Simulation summary

## C5H4Br2S4 (P21/c, No. 14)
HSE06 hybrid DFT results
calculated band gap: 3.06 eV

## CuSnIrS4 (Imma, No. 74)
HSE06 hybrid DFT results
calculated band gap: 1.54 eV

## SrFeCmHfO6 (F-43m, No. 216)
HSE06 hybrid DFT results
calculated band gap: 3.73 eV

## Al2AsSb (P-4m2)
DFT (PBEsol) results
calculated band gap: 0.62 eV

## CaYNiO4 (I4mm, No. 107)
HSE06 hybrid DFT results
calculated band gap: 0.00 eV

## marcasite-type osmium diphosphide
HSE06 hybrid DFT results
calculated band gap: 1.42 eV
experiment: band gap = 1.13 eV (powder, 298 K, diffuse reflectance)

## elpasolite Cs2KInF6 (Fm-3m)
r2SCAN meta-GGA results
calculated band gap: 6.58 eV

## Cs4K3NaW4S16 (P1, No. 1)
HSE06+D3 results
calculated band gap: 2.65 eV

## Bi2Se3 (dibismuth triselenide) (R-3m, No. 166)
HSE06 hybrid DFT results
calculated band gap: 0.00 eV
experiment: band gap = 0.35 eV (rhombohedral alpha)

## Nb5Te2 (I4/mmm, No. 139)
rev-vdW-DF2 results
calculated band gap: 0.00 eV

## Li2LaCeS4 (P2/m, No. 10)
HSE06 hybrid DFT results
calculated band gap: 2.71 eV

## Pb2TeCl2 (P-3m1)
HSEsol results
calculated band gap: 1.97 eV

## MnVF4 (Cmmm)
r2SCAN+U results
calculated band gap: 1.95 eV

## Sr2OTe (P4/nmm, No. 129), lattice fixed to that of Ba2OTe
r2SCAN meta-GGA results
calculated band gap: 2.57 eV

## (110) IrNi3CuAl5 surface (P4mm, No. 99), 8.2 Å slab
HISS results
calculated band gap: 0.00 eV

## Aurivillius-phase strontium bismuth tantalum oxide (Cmc21, No. 36)
r2SCAN+rVV10 results
calculated band gap: 2.94 eV
experiment: band gap = 3.94 eV (photoconductivity)

## Cs2RbHf3Ge3SbO16 (Pc, No. 7)
r2SCANh results
calculated band gap: 5.21 eV

## chalcopyrite CuBSe2 (I-42d), -3% uniaxial strain along [001]
HSE06 hybrid DFT results
calculated band gap: 2.21 eV

## Na2LiSrBr5 (Cmc21, No. 36)
HSE06 hybrid DFT results
calculated band gap: 5.07 eV

## Y3MoN5 (P63mc, No. 186)
r2SCAN meta-GGA results
calculated band gap: 1.13 eV

## Ti4WRu3 (P4/mmm), on the lattice of Ti4WCo3
vdW-DF3-opt2 results
calculated band gap: 0.00 eV

## Cu3NbO4 (C2/c, No. 15)
r2SCAN meta-GGA results
calculated band gap: 0.30 eV

## GdN (gadolinium(III) nitride) (Fm-3m, No. 225)
B3LYP results
calculated band gap: 0.62 eV
experiment: GdN (Fm-3m): band gap = 0.95 eV (film, 95 nm, optical absorption)

## Na3LiGa4C4 (P-6m2, No. 187)
HSE03 results
calculated band gap: 0.51 eV

## CaCuO2 (P4/mmm)
HSE06 hybrid DFT results
calculated band gap: 2.37 eV
experiment: band gap = 1.5 eV

## Bi2Se2S (Immm, No. 71)
HSE06 hybrid DFT results
calculated band gap: 0.80 eV

## C21H14O2Se (P1)
HSE06 hybrid DFT results
calculated band gap: 3.10 eV

## defect chalcopyrite CdAl2Te4 (I-4)
HSEsol results
calculated band gap: 2.54 eV

## CaMgAl2Si2N6 (Pc, No. 7)
TASK results
calculated band gap: 4.50 eV

## YbRhO3 (Cmcm)
HSE06 hybrid DFT results
calculated band gap: 2.93 eV

## YAl3 (yttrium trialuminide) (R-3m, No. 166)
HSE06 hybrid DFT results
calculated band gap: 0.00 eV

## Pb2TeS (P4/mmm, No. 123), lattice fixed to that of In2TeS
DFT (PBEsol) results
calculated band gap: 0.00 eV